First-principles data

According to r2SCAN+rVV10, the Ti3C2Cl2–monolayer SnS interface has a unrelaxed work of separation of 0.257 J/m², a spacing of 3.38 Å, a work function of the contact of 4.54 eV and a change of vacuum level on adding the sheet of 0.0348 eV. At the r2SCAN+rVV10 level, beta-SiB3 shows a formation energy of -0.04 eV/atom. At the SCAN level, InGa2AlSb4 (I-4) shows a calculated smallest direct gap of 0.390 eV. At the vdW-DF-cx level, MgHfNiZn (F-43m, No. 216) (remark: doubtful: it includes the strain energy of another functional's geometry) shows a formation energy of -0.24 eV/atom. According to r2SCAN+U, wolframite-type MnMoO4 (P2/c, No. 13) has a mean Bader charge (Mn) of 1.65 e, a mean Bader charge (Mo) of 2.87 e and a mean Bader charge (O) of -1.13 e. According to r2SCAN, BaMgRhIn3 (Pmma, No. 51) has a resistivity times mean free path along worst axis of 22.8 ×10⁻¹⁶ Ω m². At the r2SCAN+rVV10 with HSE06 band edges level, a Ge-on-Se antisite in alpha-GeSe (Pnma, No. 62) (remark: further charges may be stable) shows an emission width at 300 K (electron capture at charge 0) of 0.22 eV. According to r2SCAN, Sc4CoAu3 (P4/mmm, No. 123) has a unscreened plasma energy of free electrons of 5.09 eV, a least unscreened plasma energy over polarisations of 4.02 eV, a lowest plasmon of 12.37 eV, a plasmonic quality −ε1/ε2 at 633 nm of 0.09, a sunlight absorbed by an opaque piece of 44 % and a daylight through a 10 nm film of 47 %. At the r2SCAN + SOC level, MnInBrCl2 (P2_1/m, No. 11) shows a magnetic anisotropy constant of 0.10 MJ/m³ and a magnetic anisotropy energy of 0.089 meV per magnetic atom. According to r2SCAN+rVV10, Cs2S (P6_3/mmc, No. 194) has a nearest neighbours (Cs–S) of 3.34 Å and a nearest neighbours (Cs–Cs) of 3.81 Å. According to a learned potential, Lu6Nb3C8 (P-31m, No. 162) (pair: Lu Nb) has a cost of the cheapest exchange of two atoms by a learned potential, in cells that it relaxed and DFT didn't of -0.09 eV and a height of the lowest other order in the smallest cells, or in any if it lies clearly below the crystal, by a learned potential, in cells that it relaxed and DFT didn't of -37 meV per atom. At the HSE06+D3(BJ) level, a sheet of RhNbSe2Te2 (Pm) (1 layer) (remark: doubtful) shows a surface electron affinity of 4.94 eV. According to r2SCAN+U and HSE06, In2AlCrO6 (R3, No. 146) has a strongest infrared line of 451 cm-1, a strongest infrared line's intensity of 2186 km/mol, a total infrared intensity of 7941 km/mol and a highest polar longitudinal frequency of 721 cm-1. According to r2SCAN, Ba2PtSi (P2_1/m, No. 11) has a states at Fermi level with spin-orbit coupling of 0.45 per eV per atom. According to r2SCAN+U shifted to the HSE06 gap, Cu2NiV3(PO4)6 (P1, No. 1) has a calculated onset above band gap of 0.09 eV, an onset of direct absorption at 10 per μm of 3.68 eV, a direct absorption at 589 nm of 0.00 per μm and an efficiency of an ideal solar cell 0.5 μm thick by direct absorption of 12.4 %. According to r2SCAN, YNi4Ge (Cmmm) (remark: metallic, and in good metals electrons carry most of the heat) has a bulk over shear modulus of 2.22, a longitudinal sound speed of 5.69 km/s, a transverse sound speed of 3.02 km/s, a mean sound speed of 3.37 km/s, a Debye temperature of 419 K and a minimum lattice thermal conductivity of 1.1 W/(m K). According to r2SCAN, Sr2ZnSi3 (Fmmm, No. 69) has an elastic constant (C11) of 154 GPa, an elastic constant (C12) of 23.5 GPa, an elastic constant (C13) of 40.7 GPa, an elastic constant (C22) of 94.6 GPa, an elastic constant (C23) of 25.4 GPa and an elastic constant (C33) of 154 GPa. At the r2SCAN + SOC level, KTlFeBr5 (C2/c) shows a magnetic anisotropy constant of 0.10 MJ/m³ and a magnetic anisotropy energy of 0.17 meV per magnetic atom. According to r2SCAN with HSE06 band edges, a native O interstitial in Ca4NiO6 (R-3c, No. 167) (at the chemical potentials of the host's decomposition phases) (remark: further charges may be stable) has a formation energy with Fermi level in mid gap of 1.79 eV. At the r2SCAN level, LiAgCaCl4 (Imma, No. 74) shows an electron effective mass of 0.48 m_e. At the vdW-DF3-opt2 level, Mg2Si (Fm-3m, No. 225) shows an elastic constant C33 of 117 GPa, an elastic constant C44 of 45.7 GPa and an elastic constant C66 of 45.7 GPa. When it is measured, the C44 is 46.4 GPa (sound velocities). At the r2SCAN level, Ba2Mn2S5 (C2/m, No. 12) shows an electrons per atom (filled shells, Ba 5p) of 6.0, a band centre from the valence band top (filled shells, Ba 5p) of -12.77 eV, an electrons per atom (filled shells, Mn 3d) of 5.3, a band centre from the valence band top (filled shells, Mn 3d) of -3.09 eV, an electrons per atom (filled shells, S 3p) of 5.1 and a band centre from the valence band top (filled shells, S 3p) of -2.53 eV. At the r2SCAN level, Y3Ga4Al7 (C2/m, No. 12) shows a bulk modulus of 83 GPa. At the DD-RSH-CAM level, a vacant P site in ordered In0.75Al0.25P (P-43m, No. 215) (remark: further charges may be stable) shows a transition level above valence band (+3/+1) of 0.32 eV, a transition level below conduction band (+3/+1) of 1.76 eV, a transition level above valence band (+1/-1) of 1.37 eV and a transition level below conduction band (+1/-1) of 0.70 eV.